Calculated properties

Task: estimate the r2SCAN+U result for V2MnTl3F9 in P-3m1, No. 164.
Answer: saturation magnetic polarisation Js 0.26 T

Q: What does SCAN+rVV10 give for Sc2MgSe4 in R3m?
A: The theoretical minimum direct band gap is 1.676 eV.
When Sc2MgSe4 (Fd-3m) is measured, the band gap is 2.3 eV (powder, optical absorption).

Task: estimate the DFT (r2SCAN) result for Pd2Sr3 in R-3, No. 148.
Answer: elastic stiffness constant C11 47.8 GPa, elastic stiffness constant C12 16.9 GPa, elastic stiffness constant C13 22.0 GPa, elastic stiffness constant C33 59.6 GPa, elastic stiffness constant C44 16.5 GPa and elastic stiffness constant C14 -2.0 GPa

Task: estimate the DFT (r2SCAN) result for the (110) surface of NbCo2Cu in Fm-3m (4.1 Å film).
Answer: mean NN distance 2.358 angstrom, film thickness (nucleus to nucleus) 2.305 angstrom and minimum nearest-neighbour distance 2.323 angstrom

Task: estimate the DFT (r2SCAN) result for AlGa4Au3Ba2 in P-4m2, No. 115.
Answer: average atomic basin volume of barium from Bader analysis 25.4 Å^3, average atomic basin volume of gold from Bader analysis 27.5 Å^3, average atomic basin volume of gallium from Bader analysis 19.3 Å^3 and average atomic basin volume of aluminum from Bader analysis 16.0 Å^3

Q: What does DFT (r2SCAN) give for LiHgGaF6 in P-31c?
A: The effective mass of electrons in the (001) plane is 0.58 m0 and the electron effective mass along the c axis is 0.53 m0.

Q: What does PET-OMat-S (machine-learned potential) give for HgPd5 in Cmmm, No. 65?
A: The bulk modulus B0 is 146 GPa.

Q: What does r2SCAN with HSE06 band edges give for a crystalline PtRe gate electrode on amorphous zirconia (remark: a learned potential made the glass; doubtful)?
A: The φBp is 3.248 eV.

Q: What does hybrid DFT (HSE06) give for C16H14NPS2 in Pc, No. 7?
A: The theoretical lowest direct bandgap is 3.80 eV and the theoretical band gap in the presence of spin-orbit coupling is 3.76 eV.

Q: What does DFT (r2SCAN) give for Ag3LiCs2F6 in C2, No. 5?
A: The effective mass of electrons is 0.53 m0.

Task: estimate the PET-OMat-S (machine-learned potential) result for LiTaTi2 in P4/mmm, No. 123 (remark: doubtful: the cell is unstable against strain in DFT).
Answer: second-order elastic constant C11 72.36 GPa, second-order elastic constant C12 76.37 GPa, second-order elastic constant C13 49.15 GPa, second-order elastic constant C33 56.45 GPa and second-order elastic constant C44 35.63 GPa

Task: estimate the DFT (r2SCAN) result for PaMnTlO6 in P312, No. 149.
Answer: cohesive energy per atom 5.47 eV atom⁻¹, crystal density 8.52 g cm⁻³ and spin-orbit-corrected formation energy per atom -2.283 eV atom⁻¹

Task: estimate the DFT (PBEsol) result for Hf3NbC4 in Pmmm, No. 47.
Answer: DOS near EF (about ±0.2 eV) 0.220 states/eV per atom, Voigt–Reuss–Hill shear modulus 203.5 GPa, isotropic Young's modulus in the Voigt–Reuss–Hill (VRH) scheme 487.1 GPa, Poisson's ratio (Hill) 0.197, longitudinal wave velocity of the polycrystalline aggregate 6.754 km/s and vt (polycrystal) 4.150 km/s

Task: estimate the DFT (r2SCAN) result for α-niobium oxyphosphate.
Answer: effective mass of electrons in the (001) plane 2.0 m0 and electron effective mass along the c axis 7.9 m0

Task: estimate the DFT (r2SCAN) result for the 119Sn Mössbauer spectrum of ScRuPdSn in F-43m.
Answer: Sn Mössbauer isomer shift with respect to CaSnO3 or SnO2 1.32 mm/s and nuclear quadrupole splitting of Sn 0.00 mm/s

Q: What does HSE06+BSE give for KSeO4 in P-1?
A: The binding energy of the lowest Q = 0 exciton is 3.519 eV and the energy of the first bright exciton is 4.275 eV.

Q: What does r2SCAN+rVV10 shifted to the HSE06 gap give for C13H9N3O4Se in P-1, No. 2?
A: The static index of refraction (electronic only) is 1.94, the high-frequency dielectric constant ε∞ is 3.76, the refractive index at a wavelength of 589 nm is 2.05, the long-wavelength refractive-index anisotropy is 0.643, the birefringence at 589 nm is 0.784 and the constringence is 10.

Task: estimate the r2SCAN+rVV10 result for the potassium oxide (110)/barium hydride bromide (001) interface.
Answer: ideal work of separation 0.341 J/m^2, minimum interfacial distance 2.42 angstrom and interfacial dipole -1.84 eV

Task: estimate the DFT (r2SCAN) result for Al9Rh3La2 in C2/c, No. 15.
Answer: Vzz(La) 0.78 ×10²¹ V/m², electric field gradient asymmetry η at the lanthanum nucleus 0.70, magnitude of CQ(La) 3.87 MHz and highest-frequency La NQR line 0.787 MHz

Task: estimate the hybrid DFT (HSE06) result for FrF2 in I4/mmm, No. 139.
Answer: theoretical Eg 4.24 eV

Q: What does DFT (PBEsol) give for Ir2RhZn in I-4m2?
A: The frequency of the lowest Γ-point optical mode (negative values denote imaginary frequencies) is 141.7 cm-1, the ρph(300 K) in the ab plane is 8.895 micro-ohm cm, the phonon contribution to the c-axis resistivity at 300 K is 15.31 micro-ohm cm, the EPC constant λ is 0.222 and the electron mean free path at 300 K is 11.35 nm.

Q: What does r2SCAN+rVV10 give for the lithium cyanamide (101)/germanium (110) interface?
A: The ideal work of separation is 0.543 J/m^2, the minimum interfacial distance is 2.00 angstrom and the interfacial dipole is -1.87 eV.

Task: estimate the a dielectric-dependent hybrid + SOC result for the KNb0.75Ta0.25O3/lanthanum gallate heterojunction, pseudomorphic on KNb0.75Ta0.25O3(001) (remark: this method failed a lab check: barrier for electrons).
Answer: conduction-band offset (LaGaO3 minus KNb0.75Ta0.25O3) 2.316 eV

Task: estimate the r2SCAN shifted to the HSE06 gap result for ordered Sr0.5Ca0.5CuO2 in Amm2, No. 38.
Answer: static index of refraction (electronic only) 2.17, high-frequency dielectric constant ε∞ 4.69, refractive index at a wavelength of 589 nm 2.31, long-wavelength refractive-index anisotropy 0.792, birefringence at 589 nm 1.052 and photon energy at which the direct absorption coefficient reaches 1 μm⁻¹ 3.39 eV